| compound | symmetry | system | experiment | method | remark | result |
|---|---|---|---|---|---|---|
| CaMn2P2O8 | #15 | - | - | HSE | - | largest unsigned sphere-projected magnetic moment among manganese sites 4.26 μ_B |
| Dy2Mo3O10(SeO3)2·H2O | #11 | - | - | r²SCAN | - | H–O nearest-neighbor distance 0.98 Å; Se–O nearest-neighbor distance 1.68 Å; Mo–O nearest-neighbor distance 1.73 Å; Dy–O nearest-neighbor distance 2.16 Å |
| Ca2MgIn8 | P4/mmm | - | - | r²SCAN | - | Fermi-level DOS projected onto Ca 3d orbitals (per eV per Ca atom) 0.38; Fermi-level DOS projected onto In 5s orbitals (per eV per In atom) 0.12; Fermi-level DOS projected onto In 5p orbitals (per eV per In atom) 0.36 |
| Sr2VO4 | I4/mmm | - | - | r²SCAN | the magnetic order is undecided | maximum local magnetic moment 0.78 μ_B; magnetization 0.13 T; magnitude of the spin polarisation P at the Fermi energy 100 %; energy change from FM to the most stable non-FM ordering 0.0 meV per magnetic atom |
| BaSb2B4O12 | #15 | electron carriers | - | r2SCAN with spin–orbit coupling | - | peak thermoelectric power factor per relaxation time at 600 K 9.6 ×10¹⁰ W/(m K² s); peak thermoelectric power factor per relaxation time at 900 K 15 ×10¹⁰ W/(m K² s) |
| ordered In0.8Al0.2P0.6Sb0.4 | #44 | at a pressure of 8 GPa | - | r²SCAN | without LO-TO splitting | ω_max(Γ) 429 cm⁻¹ |
| MgCa4Sr3 | #123 | - | - | r²SCAN | metallic, and in good metals electrons carry most of the heat | K/G 1.85; longitudinal wave speed cL 3.69 km/s; vt 2.07 km/s; average speed of sound 2.30 km/s; θD 193 K; amorphous limit of the lattice thermal conductivity 0.34 W m⁻¹ K⁻¹ |
| ReCl3 | R-3m | - | formation enthalpy -263.6 kJ/mol (hexagonal, 298 K) | r²SCAN | it relaxed far from the starting structure | E_f -0.87 eV per atom |
| RhTi2 | #139 | (110) facet, 6.4 Å thin film | - | r2SCAN+D3(BJ)-ATM | - | density of states N(E) averaged over approximately EF ± 0.2 eV 1.217 states/eV per atom |
| MnEuLi3N3 | #148 | - | - | r²SCAN | - | convex hull distance ΔE_hull 0.0 meV/atom; cohesive energy (E_coh) 3.86 eV per atom; density 4.99 g/cc |
| MgPt5Au2 | I4/mmm | - | - | r²SCAN | - | color coordinate L* 85; CIE 1976 a* coordinate 1; yellowness (b*) 2; chroma C* 3 |
| Cs2Li2ThSe4 | C2/m | - | - | r2SCAN+rVV10 | - | me*[010] 0.50 mₑ; electron effective mass me* along the c direction 0.62 mₑ; conduction-band effective mass along the bc-plane normal 26 mₑ |
| CsCl-type RuZr | - | - | - | r²SCAN | - | unscreened plasma frequency 4.85 eV; Fermi velocity vF (rms) 8.11 ×10⁵ m/s; resistivity–mean free path product (ρλ) 17.4 ×10⁻¹⁶ Ω m² |
| GaZr3C | #221 | - | - | r²SCAN | - | E_f -0.62 eV per atom |
| TiWSr2O6 | #12 | uniaxially strained by -1.6% along [100] | - | optB88-vdW | - | density of states N(E) averaged over approximately EF ± 0.2 eV 0.281 states/eV per atom |
| W2LaTlO8 | #82 | - | - | r2SCAN+rVV10 | - | net magnetization 0.00 μ_B/atom |
| Ir4PtNi | Pm | - | - | r2SCAN+rVV10 | - | density of states N(E) averaged over approximately EF ± 0.4 eV 1.245 states/eV per atom; spin polarization around the Fermi energy -11.71 %; largest atomic spin magnetic moment 0.943 μ_B |
| zinc-blende cadmium telluride | #216 | substitutional yttrium on the cadmium site (YCd) | - | r2SCAN+rVV10 with HSE06 band edges | further charges may be stable | (0/+1) donor level above the valence band 1.56 eV; (0/+1) donor level below the conduction band 0.01 eV |
| silver carbonate | #11 | (010) biaxial strain, ε∥ = +1.5%, ε⊥ = 0 | - | PET-OMat-S+D3(BJ) (machine-learned potential) | without LO-TO splitting | ω_max(Γ) 1469 cm⁻¹ |
| FeBrCl2 | Imma | - | - | r2SCAN+U+rVV10 | - | Vzz(Cl) -9.58 ×10²¹ V/m²; (Vxx − Vyy)/Vzz at the Cl site 0.63; magnitude of e²qQ/h at the Cl site 18.9 MHz; maximum chlorine nuclear quadrupole resonance (NQR) frequency 10.1 MHz |
| Rh6La2P | #225 | - | - | r²SCAN | - | shear elastic modulus 37.6 GPa; modulus of elasticity in tension 105 GPa; transverse contraction ratio 0.39; density 9.91 g/cc; K 158 GPa; universal anisotropy factor AU 0.20 |
| Ir2AlBa4O10 | #36 | - | - | r²SCAN | - | convex hull distance ΔE_hull 20 meV/atom; cohesive energy (E_coh) 5.51 eV per atom; density 7.51 g/cc; formation energy with SOC -2.326 eV per atom |
| Be3MgO4 | #215 | - | - | DD-RSH-CAM | - | calculated excess of the smallest direct bandgap over the fundamental bandgap at the DD-RSH-CAM level 0.00 eV |
| Al2Nb3Hf3 | #47 | - | - | r²SCAN | - | density of states at the Fermi energy 0.98 per eV per atom |
| CdBeGe2As4 | #82 | - | - | r²SCAN | - | maximum directional lattice thermal conductivity at room temperature from the Boltzmann transport equation with r2SCAN 15.18 W m⁻¹ K⁻¹ |
| GaZn5Au8 | #82 | - | - | r²SCAN | - | Vzz(Ga) 8.04 ×10²¹ V/m²; (Vxx − Vyy)/Vzz at the Ga site 0.00; magnitude of e²qQ/h at the Ga site 33.3 MHz; maximum gallium nuclear quadrupole resonance (NQR) frequency 16.6 MHz |
| AgPd2Mg8 | #12 | - | - | r²SCAN | - | single-crystal elastic constant C46 14.0 GPa |
| InCu2Y | #194 | - | - | r²SCAN | - | position of the reflectivity dip 660 nm; reflectivity at the bottom of the spectral dip 36 % |
| Nb4CrSe8 | #194 | (0001) facet | - | r2SCAN+rVV10 | - | work function 4.44 eV |
| cubic yttrium oxide | #206 | platinum in an interstitial position (Pt_i) | - | DD-RSH-CAM | further charges may be stable | (+2/+4) transition level above the valence band 2.41 eV; (+2/+4) transition level below the conduction band 4.65 eV; (0/+2) transition level above the valence band 3.37 eV; (0/+2) transition level below the conduction band 3.69 eV; (−3/−2) triple acceptor level above the valence band 6.76 eV |
| Sc2Mg2CuAgAu2 | P-4m2 | - | - | r²SCAN | - | resistivity–mean free path product along the worst axis 10.8 ×10⁻¹⁶ Ω m² |
| demicheleite-(Br) (BiSBr) | Pnma | - | formation enthalpy -168 kJ/mol (at 298 K, from decomposition pressures) | optB86b-vdW | - | E_f -0.59 eV per atom |